Compound	Space group	System	measured	Functional	Remark	Volume [Å³ per atom]
orthorhombic Bi1 F11 Pb2	Ibam, no. 72	-	-	r2SCAN	-	16
YZr2N3	P-3m1	-	-	r2SCAN	-	13
tetragonal Ba1 Bi2 Zn2	I4/mmm, no. 139	-	-	PBEsol	-	27
cubic Re2 Si1 Ta1	Fm-3m, no. 225	-	-	r2SCAN	-	15
orthorhombic Co1 Rh1 Si1 Ti1	Cmmm, no. 65	superlattice with 2/2 periodicity	-	PBEsol	-	12
tetragonal Co4 Cr1	I4/m, no. 87	-	-	PBEsol	doubtful	10
wurtzite AlP	P63mc	+1% biaxial strain in the (0001) plane	-	LDA	-	20
tetragonal Cu1 Rh3 Sb4 Sr2	P-4m2, no. 115	-	-	r2SCAN	-	22
orthorhombic Ba1 F4 Mn1	Cmc21, no. 36	-	volume = 15.93 Å³/atom (245 K, diffraction)	rVV10	-	16
monoclinic Al1 Te4 Y5	C2/m, no. 12	-	-	r2SCAN	-	29
orthorhombic CH8BN	Pnma, no. 62	-	volume = 8.16 Å³/atom (150 K, diffraction)	r2SCAN+rVV10	-	8
rhombohedral As2 Ba1 Ge2 In2	R-3m, no. 166	-	-	r2SCAN	-	28
Ca3MgSi4O12	Ia-3	-	-	r2SCAN	-	10
Zr2InN	P63/mmc	+1.6% biaxial strain in the (0001) plane	-	HISS	-	18
BiIrCl6	C2	-	-	r2SCAN+rVV10	-	27
rhombohedral Al1 B1 N1 P1	R3m, no. 160	-	-	HSE06	-	11
monoclinic Hf2 S3 Te1	C2/m, no. 12	-	-	r2SCAN+D3(BJ)	-	24
rhombohedral C1 Mg1 N2	R-3m, no. 166	ε_[0001] = +0.5%, uniaxial	-	PBEsol	-	11
monoclinic H3 K1 O6 Se2	P21/c, no. 14	-	-	r2SCAN+rVV10	-	13
monoclinic C19H18N2O	Cc, no. 9	-	-	r2SCAN+rVV10	-	9
monoclinic O6 Rb3 Sr2 U1	C2/m, no. 12	-	-	r2SCAN+U	-	19
tetragonal Au1 Cs5 O2 Te1	P4/mmm, no. 123	-	-	OFR2	-	38
triclinic Ba1 F4 Li1	P-1, no. 2	-	-	r2SCAN	-	15
rhombohedral Ge1 Hf1 O3	R3m, no. 160	-	-	PET-OMAD-S (machine-learned potential)	-	14